First-principles data

[r2SCAN] TaVN (P4/nmm): frequency of the lowest Γ-point optical mode (negative values denote imaginary frequencies) = 109.2 cm⁻¹, phonon-limited basal-plane resistivity at 300 K = 10.26 μΩ-cm, phonon-limited resistivity along the c axis at 300 K = 58.11 μΩ-cm, electron-phonon interaction constant lambda = 0.351, electron mean free path (EMFP) at 300 K = 9.213 nm
[PBEsol] δ-HfN, -0.8% uniaxial strain along [110]: frequency of the lowest Γ-point optical mode (negative values denote imaginary frequencies) = 501.3 cm⁻¹, electron-phonon interaction constant lambda = 0.716, electron mean free path (EMFP) at 300 K = 6.124 nm
[PBEsol] ordered Hf0.75Zr0.25N (P-6m2, #187): frequency of the lowest Γ-point optical mode (negative values denote imaginary frequencies) = 93.46 cm⁻¹, phonon-limited basal-plane resistivity at 300 K = 26.68 μΩ-cm, phonon-limited resistivity along the c axis at 300 K = 7.366 μΩ-cm, electron-phonon interaction constant lambda = 0.357, electron mean free path (EMFP) at 300 K = 9.542 nm
[EAM (force field)] AgNiAl3 (P3m1): frequency of the lowest Γ-point optical mode (negative values denote imaginary frequencies) = 81.71 cm⁻¹
[PBE] CsKF2 (P4/mmm), on the lattice of CsRbF2: frequency of the lowest Γ-point optical mode (negative values denote imaginary frequencies) = -60.29 cm⁻¹, average ε∞ = 2.085
[PET-OMat-S (machine-learned potential)] cubic SrF2 (Fm-3m): frequency of the lowest Γ-point optical mode (negative values denote imaginary frequencies) = 199.3 cm⁻¹, orientation-averaged phonon thermal conductivity at 300 K = 6.285 W/m·K, mean phonon thermal conductivity κph at 300 K, excluding phonon-isotope scattering = 6.293 W/m·K; vs experimental value: thermal conductivity 8.3 W/(m K) (cubic, single crystal, 300 K)
[PBEsol] layered α-AlLiO2, -1.5% uniaxial strain along [0001]: frequency of the lowest Γ-point optical mode (negative values denote imaginary frequencies) = 268.4 cm⁻¹, orientation-averaged phonon thermal conductivity at 300 K = 24.77 W/m·K, κL (⊥ c, 300 K) = 31.75 W/m·K, lattice thermal conductivity parallel to c (300 K) = 10.82 W/m·K, mean phonon thermal conductivity κph at 300 K, excluding phonon-isotope scattering = 25.86 W/m·K; vs experimental value: unstrained AlLiO2 (P41212): thermal conductivity 13.5 W/(m K) (300 K, experimental value quoted from Ortiz et al.)
[PBEsol] TaBe2 (Fd-3m): frequency of the lowest Γ-point optical mode (negative values denote imaginary frequencies) = 172.3 cm⁻¹, electron-phonon interaction constant lambda = 0.336, electron mean free path (EMFP) at 300 K = 4.745 nm
[CHGNet 0.3.0 (machine-learned potential)] hcp Ag (P63/mmc), +2% uniaxial strain along [1-100]: frequency of the lowest Γ-point optical mode (negative values denote imaginary frequencies) = 47.35 cm⁻¹
[PBEsol] KS3Br (R3m): frequency of the lowest Γ-point optical mode (negative values denote imaginary frequencies) = -78.56 cm⁻¹
[r2SCAN] rock-salt TaC (Fm-3m, #225), +1% biaxial strain in the (001) plane: frequency of the lowest Γ-point optical mode (negative values denote imaginary frequencies) = 508.4 cm⁻¹, phonon-limited basal-plane resistivity at 300 K = 24.76 μΩ-cm, phonon-limited resistivity along the c axis at 300 K = 19.53 μΩ-cm, electron-phonon interaction constant lambda = 1.086, electron mean free path (EMFP) at 300 K = 3.212 nm; vs experimental value: unstrained TaC (cubic (A1), Fm-3m): resistivity 25 μΩ cm; unstrained TaC (fcc, Fm-3m): resistivity 30 μΩ cm (pyrolytic deposit); unstrained TaC (rock salt, Fm-3m): electron–phonon coupling constant 0.65 (powder, by McMillan's formula, specific heat and Tc with McMillan formula)
[MACE-MPA-0 (machine-learned potential)] TaHfC2 (P-6m2, #187): frequency of the lowest Γ-point optical mode (negative values denote imaginary frequencies) = 129.4 cm⁻¹
[PBE] Ta2O5 (Cmmm, #65): frequency of the lowest Γ-point optical mode (negative values denote imaginary frequencies) = -36.73 cm⁻¹
[PBEsol] Al2PtRh (P4/mmm, #123): frequency of the lowest Γ-point optical mode (negative values denote imaginary frequencies) = 104.5 cm⁻¹
[PBEsol] In2GaN3 (I4/mmm): frequency of the lowest Γ-point optical mode (negative values denote imaginary frequencies) = -170.7 cm⁻¹
[r2SCAN] Al5NbTi2 (P4/mmm, #123): frequency of the lowest Γ-point optical mode (negative values denote imaginary frequencies) = 139.3 cm⁻¹
[PBEsol] CuRuNb2 (I4/mmm, #139): frequency of the lowest Γ-point optical mode (negative values denote imaginary frequencies) = 147.3 cm⁻¹, phonon-limited basal-plane resistivity at 300 K = 29.93 μΩ-cm, phonon-limited resistivity along the c axis at 300 K = 33.52 μΩ-cm, electron-phonon interaction constant lambda = 0.929, electron mean free path (EMFP) at 300 K = 3.196 nm
[PBEsol] Zn2CaP2 (P-3m1, #164), -3% uniaxial strain along [0001]: frequency of the lowest Γ-point optical mode (negative values denote imaginary frequencies) = 93.06 cm⁻¹, orientation-averaged phonon thermal conductivity at 300 K = 7.750 W/m·K, κL (⊥ c, 300 K) = 8.706 W/m·K, lattice thermal conductivity parallel to c (300 K) = 5.840 W/m·K, mean phonon thermal conductivity κph at 300 K, excluding phonon-isotope scattering = 8.026 W/m·K; vs experimental value: unstrained Zn2CaP2 (P-3m1): thermal conductivity 3.3 W/(m K) (295 K, experimental lattice thermal conductivity)
[PET-OMAD-S (machine-learned potential)] CuKTe (P4/nmm, #129): frequency of the lowest Γ-point optical mode (negative values denote imaginary frequencies) = -27.21 cm⁻¹
[LDA] TiCoBi (F-43m): frequency of the lowest Γ-point optical mode (negative values denote imaginary frequencies) = 211.5 cm⁻¹
[PBEsol] α-Ti (P63/mmc, #194), -1.6% biaxial strain in the (0001) plane: frequency of the lowest Γ-point optical mode (negative values denote imaginary frequencies) = 122.1 cm⁻¹, phonon-limited basal-plane resistivity at 300 K = 46.94 μΩ-cm, phonon-limited resistivity along the c axis at 300 K = 41.35 μΩ-cm, electron-phonon interaction constant lambda = 0.536, electron mean free path (EMFP) at 300 K = 2.909 nm; vs experimental value: unstrained Ti (P63/mmc): electron–phonon coupling constant 0.38 (by McMillan's formula, from Tc and Debye temperature, mu* = 0.13); unstrained Ti (hexagonal, P63/mmc): resistivity 45.4 μΩ cm (single crystal, in the basal plane, 298 K), resistivity 48 μΩ cm (single crystal, along c, 298 K)
[PBEsol] SnSi2Ge3 (I-4m2), +1.5% biaxial strain in the (001) plane, other dimensions held: frequency of the lowest Γ-point optical mode (negative values denote imaginary frequencies) = 62.34 cm⁻¹
[PBEsol+D3(BJ)] ordered AlP0.25As0.75 (Amm2, #38): frequency of the lowest Γ-point optical mode (negative values denote imaginary frequencies) = 67.29 cm⁻¹
[CHGNet 0.3.0+D3(BJ) (machine-learned potential)] cubic PbCsBr3 (Pm-3m, #221): frequency of the lowest Γ-point optical mode (negative values denote imaginary frequencies) = -26.03 cm⁻¹
[revPBE] ordered Mg0.5Zn0.5Se (P3m1, #156): frequency of the lowest Γ-point optical mode (negative values denote imaginary frequencies) = 52.72 cm⁻¹
[SevenNet-0 (machine-learned potential)] AlRu2Ta (P4/mmm, #123): frequency of the lowest Γ-point optical mode (negative values denote imaginary frequencies) = 79.83 cm⁻¹
[r2SCAN] purple plague (Al2Au) (Fm-3m, #225), +1.6% biaxial strain in the (110) plane: frequency of the lowest Γ-point optical mode (negative values denote imaginary frequencies) = 218.4 cm⁻¹, electron-phonon interaction constant lambda = 0.361, electron mean free path (EMFP) at 300 K = 17.77 nm
[PBEsol] delafossite InAgO2, +2.4% biaxial strain in the (0001) plane: frequency of the lowest Γ-point optical mode (negative values denote imaginary frequencies) = 86.33 cm⁻¹, orientation-averaged phonon thermal conductivity at 300 K = 16.51 W/m·K, κL (⊥ c, 300 K) = 13.83 W/m·K, lattice thermal conductivity parallel to c (300 K) = 21.86 W/m·K, mean phonon thermal conductivity κph at 300 K, excluding phonon-isotope scattering = 16.59 W/m·K
[MACE-MPA-0 (machine-learned potential)] AlAgAu2Li4 (R-3m, #166): frequency of the lowest Γ-point optical mode (negative values denote imaginary frequencies) = 52.84 cm⁻¹
[PBE+D3(BJ)] Zn3CaO4 (P-43m, #215): frequency of the lowest Γ-point optical mode (negative values denote imaginary frequencies) = 110.2 cm⁻¹
[MACE-MPA-0 (machine-learned potential)] AlMnLa2O6 (C2/m, #12): frequency of the lowest Γ-point optical mode (negative values denote imaginary frequencies) = 25.45 cm⁻¹
[PBEsol] GaCaSiH (P3m1, #156), -3% biaxial strain in the (0001) plane: frequency of the lowest Γ-point optical mode (negative values denote imaginary frequencies) = 169.9 cm⁻¹